First-principles data

## La2Y3Mg (P-1)
DFT (r2SCAN) results
states at the Fermi level: 1.13 per eV per atom

## NaCrSi2O6 (C2/c)
PBE+D3 results
spin moment of Cr: 2.34 μB
experimental value: ordered moment 2.3 μB (for Cr)

## CsIO$_{3}$ (R3m)
DFT (r2SCAN) results
remark: signs depend on the cell's orientation
piezoelectric stress coefficient (e15): -0.47 C/m²
piezoelectric stress coefficient (e22): 0.16 C/m²
piezoelectric stress coefficient (e31): -0.34 C/m²
piezoelectric stress coefficient (e33): -0.60 C/m²

## Ba$_{2}$ZnNpO$_{6}$ (Fm$\bar{3}$m)
r2SCAN+U results
net moment: 0.00 μB/atom

## NdP$_{3}$O$_{9}$·3H$_{2}$O (P$\bar{6}$)
DFT (r2SCAN) results
field gradient Vzz (H): 4.06 ×10²¹ V/m²
field gradient's asymmetry (H): 0.13
quadrupole coupling size (H): 0.280 MHz
highest NQR line (H): 0.219 MHz
field gradient Vzz (P): -8.02 ×10²¹ V/m²
field gradient's asymmetry (P): 0.81

## Ta5NbMo6 (Immm)
DFT (r2SCAN) results
electrons per atom (filled shells, Ta 5d): 3.9
band centre from the Fermi level (filled shells, Ta 5d): -2.06 eV
electrons per atom (filled shells, Nb 4d): 4.2
band centre from the Fermi level (filled shells, Nb 4d): -2.06 eV
electrons per atom (filled shells, Mo 4d): 5.3
band centre from the Fermi level (filled shells, Mo 4d): -1.98 eV

## molybdomenite (PbSeO$_{3}$)
r2SCAN+rVV10 results
energy above hull: 0.0 meV/atom
cohesive energy: 4.03 eV/atom
density: 7.14 g/cm³
formation energy with spin-orbit coupling: -1.092 eV/atom
experimental value: density 7 g/cm³ (monoclinic, 298 K), formation enthalpy -532.08 kJ/mol (single crystal, 298 K, solution calorimetry)

## Ga$_{2}$Al$_{2}$Te$_{5}$Se (Cm)
B3PW91 results
calculated band gap: 1.84 eV

## NbAs (Pnma)
DFT (r2SCAN) results
elastic constant (C44): 71.0 GPa
elastic constant (C55): 119 GPa
elastic constant (C66): 137 GPa

## SnIrTe$_{4}$ (C2/m)
r2SCAN+rVV10 results
band centre from the Fermi level (filled shells, Te 5s): -11.39 eV
electrons per atom (filled shells, Te 5p): 4.1
band centre from the Fermi level (filled shells, Te 5p): -3.10 eV

## Ce(NH$_{3}$)$_{3}$Cl$_{3}$ (P$\bar{1}$)
r2SCAN+rVV10 results
nearest neighbours (N–H): 1.02 Å
nearest neighbours (H–Cl): 2.39 Å
nearest neighbours (Ce–N): 2.58 Å

## Ta4Mo (I4/mmm)
DFT (r2SCAN) results
interband ε2 (0.5 eV): 43
interband ε2 (0.75 eV): 21
interband ε2 (1 eV): 17
interband ε2 (1.25 eV): 11
interband ε2 (1.5 eV): 10
interband ε2 (2 eV): 15

## hexagonal Zr(10$\bar{1}$0)/orthorhombic Ag$_{2}$BaSnS$_{4}$(010) stack
r2SCAN+rVV10 results
remark: this method failed a lab check: work of separation
work of separation: 2.88 J/m²

## MnCo$_{2}$NiN (P4/mmm)
DFT (r2SCAN) results
quadrupole coupling size (Co): 18.3 MHz
highest NQR line (Co): 3.85 MHz
field gradient Vzz (Ni): 1.97 ×10²¹ V/m²
field gradient's asymmetry (Ni): 0.00
quadrupole coupling size (Ni): 7.70 MHz
highest NQR line (Ni): 3.85 MHz

## Ba$_{2}$RuO$_{2}$Se$_{2}$ (C2/m), at T = 300 K
DFT (r2SCAN) results
lattice thermal conductivity (a): 5.2 W/(m K)
lattice thermal conductivity (b): 5.7 W/(m K)
lattice thermal conductivity (c): 3.0 W/(m K)

## PtSn$_{4}$ (P4/nbm)
DFT (r2SCAN) results
unscreened plasma energy of free electrons: 5.05 eV
least unscreened plasma energy over polarisations: 4.92 eV
lowest plasmon: 14.27 eV
plasmonic quality −ε1/ε2 at 633 nm: 0.46
sunlight absorbed by an opaque piece: 29 %
daylight through a 10 nm film: 13 %

## In$_{2}$STe$_{2}$ (I4$_{1}$md)
DFT-PBEsol results
energy of formation: -0.29 eV/atom

## Hf$_{4}$Zr$_{2}$FeAs$_{2}$ (Amm2), [010] axis strained by -3%, remaining dimensions unchanged
r2SCAN+SOC results
calculated band gap: 0.00 eV

## NiHgF6 (R-3)
LDA+U results
lowest optical phonon at the zone centre (negative if imaginary): 107.1 cm⁻¹

## NaSrCrF$_{6}$ (P2$_{1}$/c)
r2SCAN+U and HSE06 results
highest polar longitudinal frequency: 629 cm-1

## Zr$_{2}$TaNbO$_{8}$F$_{2}$ (P2)
hybrid DFT (HSE06) results
density: 5.580 g/cm³
mean distance to the nearest neighbour: 1.936 Å
lattice constant a: 6.199 Å
lattice constant b: 4.123 Å
lattice constant c: 7.247 Å
β of the conventional cell: 90.06 °

## junction between KTaO$_{3}$ and YSc$_{0.5}$In$_{0.5}$O$_{3}$, coherently strained to (001)-oriented SrTiO$_{3}$
a dielectric-dependent hybrid + SOC results
remark: this method failed a lab check: barrier for electrons
electron barrier from the first layer into the second: 2.83 eV

## MgLu2IrO6 (R-3)
vdW-DF results
energy of formation: -2.73 eV/atom

## Mg$_{2}$CdTe$_{3}$ (Cc)
AMSET without the carriers' screening of phonons (r2SCAN's bands fitted to HSE06's, with spin-orbit coupling) results
share of polar phonons in the pure crystal's scattering of electrons at 600 K: 96 %
ratio of the best axis's peak power factor with electrons at 600 K by AMSET to the worst axis's at that doping: 1.0
peak power factor with electrons at 600 K by AMSET along the best axis: 3.8 μW/(cm K²)
conductivity with 10¹⁹ electrons per cm³ at 600 K by AMSET: 115 S/cm
mobility with 10¹⁹ electrons per cm³ at 600 K by AMSET: 72 cm²/(V s)